formula, symmetry, case, method, remark, result
ZrBrCl2, Amm2, -, r²SCAN+SOC, -, hole-band spin splitting 1 meV; spin splitting of the conduction band 0.00 meV
PdSi/Si (111) Schottky contact, -, -, r²SCAN with HSE06 band edges, this method failed its lab check, n-SBH 0.60 eV; p-SBH 0.52 eV
ordered CdTe0.25Se0.75, P-43m, -, r²SCAN+rVV10, -, energy spacing of the two uppermost valence bands 0.00 eV
C7H5As, Pc, -, PET-OMAD-S+D3(BJ) (machine-learned potential), -, heat of formation 0.36 eV per atom
L12 Ni3Ge, -, -, r2SCAN, the magnetic order is undecided, net spin moment 0.03 μB/atom
Zn3Ni2Ca2, C2/m, -, r2SCAN, -, shortest Ni–Zn bond length 2.41 angstrom; shortest Ca–Ni bond length 2.80 angstrom
LaScO3 (010) (orthorhombic perovskite structure) with a CuAu (101) overlayer, -, -, r²SCAN+rVV10, -, interfacial spacing d 2.00 angstrom
dolomite-type MgSnB2O6, -, -, "a hybrid's calculation of manganese's light (HSE06 ΔSCF on r²SCAN+U's structure, scaled to measurement)", -, luminescence energy of divalent manganese 1.93 eV
Al2MgTe2Se2, C2, electron transport, r²SCAN+SOC, -, maximum PF/τ at room temperature with a Seebeck coefficient of at least 100 μV/K in magnitude 2.5 ×10¹⁰ W/(m K² s); maximum PF/τ at 600 K with a Seebeck coefficient of at least 100 μV/K in magnitude 8.8 ×10¹⁰ W/(m K² s); maximum PF/τ at 900 K with a Seebeck coefficient of at least 100 μV/K in magnitude 43 ×10¹⁰ W/(m K² s)
Ga3In4Sr, P4/mmm, -, r2SCAN, -, nearest-neighbour Ga–Ga distance 2.48 angstrom; shortest In–Ga bond length 2.82 angstrom; shortest Sr–In bond length 3.59 angstrom
inverse spinel magnesium indium oxide, Imma, -, Boltzmann equation in r²SCAN, -, "ratio of coherence conductivity κc to total lattice thermal conductivity κL at room temperature (BTE with the r2SCAN functional) 1.47 %; ratio of maximum to minimum directional lattice thermal conductivity at room temperature from the Boltzmann transport equation with the r2SCAN functional 1.19; lowest directional κL at room temperature (r2SCAN, phonon BTE) 18.14 W/m-K; average phonon broadening relative to mode frequency at room temperature from the BTE with the r2SCAN functional 1.26 %; Tr(κL)/3 at room temperature from DFT (r2SCAN) and the Boltzmann transport equation 19.64 W/m-K"
Ge5S2Se2Te, R3m, "neutral selenium on the sulfur site (site 1 of 2), 40-atom host supercell", AM05, -, calculated widest gap in the density of states around EF 0.213 eV; calculated energy of the lowest unoccupied state relative to the highest occupied state 0.213 eV